Simulation summary

CoWTi₂ in P4/mmm was studied in DFT-r2SCAN, where its mean Bader basin volume V_Bader of Ti equals 10.0 Å³, its mean Bader basin volume V_Bader of W equals 21.4 Å³ and its mean Bader basin volume V_Bader of Co equals 17.2 Å³.

Within DFT-r2SCAN, Ga₂Ru₃Nb in P4/mmm is found to have an EFG tensor eigenvalue V_zz for Nb of 4.40 ×10²¹ V/m², an asymmetry parameter of the electric field gradient at Nb of 0.00, an absolute value of the nuclear quadrupole coupling constant of niobium of 34.1 MHz, a highest Nb NQR frequency of 5.68 MHz, an EFG tensor eigenvalue V_zz for Ga of -1.14 ×10²¹ V/m² and an asymmetry parameter of the electric field gradient at Ga of 0.00.

Sn₅PtCa₃ in P6̄2m was studied in DFT-r2SCAN, where its worst-axis ρ_0λ equals 27.2 ×10⁻¹⁶ Ω m².

GaZrHf₂N in Cmcm was studied in DFT-r2SCAN, where its 5d-projected local density of states at the Fermi level per eV per hafnium atom equals 0.70, its 4d-projected local density of states at the Fermi level per eV per zirconium atom equals 0.68, its 4s-projected local density of states at the Fermi level per eV per gallium atom equals 0.015, its 4p-projected local density of states at the Fermi level per eV per gallium atom equals 0.16 and its 2p-projected local density of states at the Fermi level per eV per nitrogen atom equals 0.048.

Within r²SCAN+U, ReCr₂BaO₆ in P6₃22 (remark: the magnetic order is undecided) is found to have a largest atom-resolved magnetic moment of 2.42 Bohr magnetons, a saturation magnetization of 0.00 T and an energy of the lowest non-ferromagnetic order relative to the ferromagnetic state of -88 meV per magnetic atom.

thiourea (CH₄N₂S) in Pnma was studied in r²SCAN+rVV10, where its E_form equals -0.3 eV atom⁻¹. In experiments on it, the formation enthalpy is -89.07 kJ/mol (compiled from the NIST WebBook).

Within r²SCAN+rVV10, AgLuCsTe₃ in Cmcm is found to have a N(E_F) including spin-orbit coupling of 0.33 per eV per atom.

Y₂PrTl₃Te₆ in C2/m was studied in r²SCAN+rVV10, where its NN Y–Te separation equals 3.09 Å, its NN Pr–Te separation equals 3.18 Å and its NN Tl–Te separation equals 3.39 Å.